Simulation summary

When 2H-SnS2 ((0001) biaxial strain, ε = -1.6%) is calculated with PBE+D3(BJ), the second-order elastic constant C33 is 32.48 GPa, the second-order elastic constant C44 is 9.98 GPa, the strain energy per atom is 5.830 meV/atom, the mean in-plane stress (negative in compression) is -2.469 GPa and the Poisson's ratio (Hill) is 0.248. In the lab, unstrained SnS2 (2H (also labelled 1T), trigonal berndtite, P-3m1) shows a C33 of 39 GPa (single crystal, 295 K, rho*v_L^2 from time-domain Brillouin scattering velocity).

When ordered Sc0.5Al0.5N in R-3m is calculated with GGA-PBEsol, the second-order elastic constant C33 is 512.6 GPa, the second-order elastic constant C44 is 147.5 GPa, the Poisson's ratio (Hill) is 0.215, the speed of sound (longitudinal, polycrystalline) is 10.29 km s⁻¹, the transverse sound velocity vt of the polycrystalline aggregate is 6.200 km s⁻¹ and the elastic-constant Debye temperature TD is 956.5 K.

We ran GGA-PBEsol on Hf2VCN2 in P3m1 and found that its second-order elastic constant C33 is 467.8 GPa, its second-order elastic constant C44 is 203.2 GPa, its isotropically averaged Drude plasma energy is 4.516 eV, its Drude plasma frequency for light polarized in the basal plane is 4.849 eV, its Drude plasma energy ħω_p along the c axis is 3.765 eV and its direction-averaged resistivity scaling figure of merit (ρ0λ) is 11.60 10⁻¹⁶ Ω m².

We ran GGA-PBEsol on PtTe in P42/mmc and found that its second-order elastic constant C33 is 212.2 GPa, its second-order elastic constant C44 is 9.81 GPa, its ω_max(Γ) of the simulation cell is 217.3 cm⁻¹, its Poisson's ratio (Hill) is 0.423, its speed of sound (longitudinal, polycrystalline) is 3.379 km s⁻¹ and its transverse sound velocity vt of the polycrystalline aggregate is 1.231 km s⁻¹.

When BeZnSe2 in P3m1 is calculated with GGA-PBEsol, the second-order elastic constant C33 is 156.2 GPa, the second-order elastic constant C44 is 31.11 GPa, the Poisson's ratio (Hill) is 0.279, the speed of sound (longitudinal, polycrystalline) is 4.931 km s⁻¹, the transverse sound velocity vt of the polycrystalline aggregate is 2.731 km s⁻¹ and the elastic-constant Debye temperature TD is 336.1 K.

When TiRuNiSi2 in I-4m2 is calculated with GGA-PBEsol, the second-order elastic constant C33 is 341.3 GPa, the second-order elastic constant C44 is 61.27 GPa, the Poisson's ratio (Hill) is 0.326, the speed of sound (longitudinal, polycrystalline) is 6.753 km s⁻¹, the transverse sound velocity vt of the polycrystalline aggregate is 3.433 km s⁻¹ and the elastic-constant Debye temperature TD is 478.7 K.

We ran GGA-PBEsol on ordered ZnS0.5Te0.5 in P3m1 ((0001) biaxial strain, ε = +3%) and found that its second-order elastic constant C33 is 105.5 GPa, its second-order elastic constant C44 is 22.58 GPa, its strain energy per atom is 13.27 meV/atom, its mean in-plane stress (negative in compression) is 3.233 GPa, its Poisson's ratio (Hill) is 0.285 and its speed of sound (longitudinal, polycrystalline) is 4.104 km s⁻¹.

When BaMg2Sb2 in P-3m1 is calculated with AM05, the second-order elastic constant C33 is 69.87 GPa, the second-order elastic constant C44 is 29.32 GPa, the Poisson's ratio (Hill) is 0.232, the speed of sound (longitudinal, polycrystalline) is 4.092 km s⁻¹, the transverse sound velocity vt of the polycrystalline aggregate is 2.417 km s⁻¹ and the elastic-constant Debye temperature TD is 251.1 K.

We ran GGA-PBEsol on ordered Mg0.5Zn0.5S0.5Se0.5 in R3m and found that its second-order elastic constant C33 is 111.2 GPa, its second-order elastic constant C44 is 17.47 GPa, its Poisson's ratio (Hill) is 0.337, its speed of sound (longitudinal, polycrystalline) is 4.894 km s⁻¹, its transverse sound velocity vt of the polycrystalline aggregate is 2.426 km s⁻¹ and its elastic-constant Debye temperature TD is 287.6 K.

When YScInN3 in P3m1 is calculated with GGA-PBEsol, the second-order elastic constant C33 is 344.2 GPa, the second-order elastic constant C44 is 88.25 GPa, the Poisson's ratio (Hill) is 0.261, the speed of sound (longitudinal, polycrystalline) is 7.145 km s⁻¹, the transverse sound velocity vt of the polycrystalline aggregate is 4.062 km s⁻¹ and the elastic-constant Debye temperature TD is 577.3 K.

We ran GGA-PBEsol on B3N2As in I-4m2 ((001) biaxial strain, ε = +0.8%) and found that its second-order elastic constant C33 is 499.2 GPa, its second-order elastic constant C44 is 246.4 GPa, its strain energy per atom is 1.764 meV/atom, its mean in-plane stress (negative in compression) is 4.318 GPa, its Poisson's ratio (Hill) is 0.155 and its speed of sound (longitudinal, polycrystalline) is 10.81 km s⁻¹.

We ran GGA-PBEsol on VWN in P4/nmm and found that its second-order elastic constant C33 is 531.3 GPa, its second-order elastic constant C44 is 116.0 GPa, its isotropically averaged Drude plasma energy is 6.378 eV, its Drude plasma frequency for light polarized in the basal plane is 7.605 eV, its Drude plasma energy ħω_p along the c axis is 2.520 eV and its direction-averaged resistivity scaling figure of merit (ρ0λ) is 8.314 10⁻¹⁶ Ω m².

When CoCuAl3 in P3m1 is calculated with GGA-PBEsol, the second-order elastic constant C33 is 293.1 GPa, the second-order elastic constant C44 is 85.25 GPa, the isotropically averaged Drude plasma energy is 4.697 eV, the Drude plasma frequency for light polarized in the basal plane is 5.086 eV, the Drude plasma energy ħω_p along the c axis is 3.803 eV and the direction-averaged resistivity scaling figure of merit (ρ0λ) is 15.57 10⁻¹⁶ Ω m².

We ran GGA-PBEsol on ordered Sc0.25Ga0.25Al0.5N in P4mm (uniaxial strain ∥ [001]: +1%) and found that its second-order elastic constant C33 is 348.6 GPa, its second-order elastic constant C44 is 210.0 GPa, its strain energy per atom is 0.815 meV/atom, its axial stress under uniaxial loading (tensile positive) is 2.777 GPa, its Poisson's ratio (Hill) is 0.200 and its speed of sound (longitudinal, polycrystalline) is 9.537 km s⁻¹.

We ran GGA-PBEsol on ordered Hf0.25Zr0.25Ti0.5N in I-4m2 and found that its second-order elastic constant C33 is 595.7 GPa, its second-order elastic constant C44 is 139.2 GPa, its Poisson's ratio (Hill) is 0.244, its speed of sound (longitudinal, polycrystalline) is 7.851 km s⁻¹, its transverse sound velocity vt of the polycrystalline aggregate is 4.567 km s⁻¹ and its elastic-constant Debye temperature TD is 687.9 K.

We ran GGA-PBEsol on NaZnP in P4/nmm and found that its second-order elastic constant C33 is 80.31 GPa, its second-order elastic constant C44 is 26.56 GPa, its Poisson's ratio (Hill) is 0.255, its speed of sound (longitudinal, polycrystalline) is 4.942 km s⁻¹, its transverse sound velocity vt of the polycrystalline aggregate is 2.835 km s⁻¹ and its elastic-constant Debye temperature TD is 355.6 K.

We ran GGA-PBEsol on CaAl2Si2-type BaCd2As2 and found that its second-order elastic constant C33 is 85.36 GPa, its second-order elastic constant C44 is 23.78 GPa, its Poisson's ratio (Hill) is 0.268, its speed of sound (longitudinal, polycrystalline) is 3.753 km s⁻¹, its transverse sound velocity vt of the polycrystalline aggregate is 2.113 km s⁻¹ and its elastic-constant Debye temperature TD is 233.9 K.

When NaInSe2 in R-3m (+3.6% biaxial strain in the (0001) plane) is calculated with GGA-PBEsol, the second-order elastic constant C33 is 48.06 GPa, the second-order elastic constant C44 is 21.57 GPa, the strain energy per atom is 16.86 meV/atom, the mean in-plane stress (negative in compression) is 3.186 GPa, the Poisson's ratio (Hill) is 0.241 and the speed of sound (longitudinal, polycrystalline) is 3.510 km s⁻¹.

When GaBAs2 in P-4m2 is calculated with GGA-PBEsol, the second-order elastic constant C33 is 180.5 GPa, the second-order elastic constant C44 is 80.46 GPa, the Poisson's ratio (Hill) is 0.217, the empirically estimated Vickers hardness is 10.14 GPa, the speed of sound (longitudinal, polycrystalline) is 5.887 km s⁻¹ and the transverse sound velocity vt of the polycrystalline aggregate is 3.538 km s⁻¹.